chalcopyrite-type CuPN$_2$, ε$_{biax}$ = -2.4% in the (110) plane, all other strains zero / r2SCAN+D3(BJ) (remark: without LO-TO splitting) / highest zone-center phonon: 1078 cm-1
Zr$_3$Ta$_4$C$_7$ [R3m], -4.5% (0001) biaxial strain / vdW-DF-cx / density of states within about 0.4 eV of the Fermi level: 0.266 states/eV per atom
La$_8$Ir$_3$Au$_3$N [R-3m] / DFT (r2SCAN) / plasma frequency: 2.46 eV / rms Fermi velocity: 3.45 ×10⁵ m/s / resistivity times mean free path: 31.1 ×10⁻¹⁶ Ω m² / lowest plasma frequency: 2.24 eV / highest plasma frequency: 2.56 eV / resistivity times mean free path along best axis: 30.0 ×10⁻¹⁶ Ω m²
YCuAlP [P-4m2] / r2SCAN+rVV10 / formation energy: -1.02 eV/atom
Au$_4$BiSb$_3$ [Pm-3m] / DFT (r2SCAN) / states at the Fermi level per eV per atom of its element (Au 5d): 0.13 / states at the Fermi level per eV per atom of its element (Bi 6s): 0.019 / states at the Fermi level per eV per atom of its element (Bi 6p): 0.75 / states at the Fermi level per eV per atom of its element (Sb 5s): 0.038 / states at the Fermi level per eV per atom of its element (Sb 5p): 0.68
Heusler Mn2VGa [Fm-3m] / PBE+D3 / spin moment of Mn: 1.33 μB / spin moment of V: 0.69 μB [lab value: ordered moment = 1.28 μB (for Mn, with roughly 8% anti-site disorder, at 6 K, by neutron diffraction), ordered moment = 0.71 μB (for V, 295 K, neutron diffraction at room temperature)]
Y$_8$P$_3$NS$_4$ [R-3m] / DFT (r2SCAN) / mean Bader charge (Y): 1.81 e / mean Bader charge (P): -2.03 e / mean Bader charge (N): -2.05 e / mean Bader charge (S): -1.58 e
VRhIr [Cmcm] / DFT (r2SCAN) / wavelength (dip in reflectance): 700 nm / reflectance (dip in reflectance): 63 %